cubic ScPdAuIn (space group F-43m) by r2SCAN meta-GGA -> theoretical Eg (with SOC) 0.00 eV
La6Sn2BiTe3 (space group C2/m) by r²SCAN+rVV10 -> theoretical Eg (with SOC) 0.00 eV
monoclinic La6SnS5 (space group C2/m) by HSE06 hybrid DFT -> theoretical Eg (with SOC) 0.00 eV
monoclinic Na2AmSe3 (space group C2/m) by r²SCAN+rVV10 -> theoretical Eg (with SOC) 0.00 eV
In2GaBi2 (space group Ibam) by r²SCAN+rVV10 -> theoretical Eg (with SOC) 0.00 eV
rhombohedral BaNiSn2 (space group R-3m) by r2SCAN meta-GGA -> theoretical Eg (with SOC) 0.00 eV
hexagonal LaRh6SiSb3 (space group P-6m2) by r2SCAN meta-GGA -> theoretical Eg (with SOC) 0.00 eV
orthorhombic V6WMo2 (space group Fmmm) by r2SCAN meta-GGA -> theoretical Eg (with SOC) 0.00 eV
hexagonal Hf6NiAl2 (space group P-62m) by r2SCAN meta-GGA -> theoretical Eg (with SOC) 0.00 eV
tetragonal ordered Hf0.5Ti0.5IrCuGa (space group P-4m2) by r2SCAN meta-GGA -> theoretical Eg (with SOC) 0.00 eV
(CuxAg1−x)2O (x = 0.75) (space group Pn-3m), randomly substituted solid solution by HSE06 hybrid DFT -> theoretical Eg (with SOC) 1.55 eV, theoretical bowing parameter b of the energy gap 0.86 eV
Ca2IrP2 (space group C2/m) by r2SCAN meta-GGA -> theoretical Eg (with SOC) 0.00 eV
tetragonal YPd5Sn (space group P4/mmm) by r2SCAN meta-GGA -> theoretical Eg (with SOC) 0.00 eV
trigonal Sr6PtCu (space group P-31c) by r2SCAN meta-GGA -> theoretical Eg (with SOC) 0.00 eV
orthorhombic Li2Au (space group Pnma) by r2SCAN meta-GGA -> theoretical Eg (with SOC) 0.00 eV
orthorhombic SrIr2Ga3 (space group Cmcm) by r2SCAN meta-GGA -> theoretical Eg (with SOC) 0.00 eV
CuInxB1−xSe2 (x = 0.125) (space group I-42d), randomly substituted solid solution by HSE06 hybrid DFT -> theoretical Eg (with SOC) 2.37 eV
Cu2ZnSi0.667Ge0.333Te4 (space group I-42m), random alloy by HSE06 hybrid DFT -> theoretical Eg (with SOC) 0.60 eV, theoretical minimum direct band gap 0.88 eV, theoretical bowing parameter b of the energy gap 0.31 eV
orthorhombic La3GaO6 (space group Cmc21), temperature: 900, carriers: electrons, doping: 19 by r²SCAN's bands with HSE06's correction to the gap (with spin-orbit coupling) -> theoretical Eg (with SOC) 5.47 eV
hexagonal LaV6Sn6 (space group P6/mmm) by r2SCAN meta-GGA -> theoretical Eg (with SOC) 0.00 eV
LaAu2GeSi (space group I4mm) by r2SCAN meta-GGA -> theoretical Eg (with SOC) 0.00 eV
trigonal Ta2NbTe2Se4 (space group P3m1) by r²SCAN+rVV10 -> theoretical Eg (with SOC) 0.00 eV
tetragonal La8PtGe5 (space group I-4) by r2SCAN meta-GGA -> theoretical Eg (with SOC) 0.00 eV
tetragonal ZrSnTe (space group P4/nmm) by HSE06 hybrid DFT -> theoretical Eg (with SOC) 0.00 eV
orthorhombic Ca4Bi6O13 (space group Amm2) by HSE06 hybrid DFT -> theoretical Eg (with SOC) 2.79 eV; vs observed: band gap 2.82 eV (powder, diffuse reflectance)
Y3RuPt2 (space group P4/mmm) by r2SCAN meta-GGA -> theoretical Eg (with SOC) 0.00 eV
tetragonal Hf2CoNi (space group P4/mmm) by r2SCAN meta-GGA -> theoretical Eg (with SOC) 0.00 eV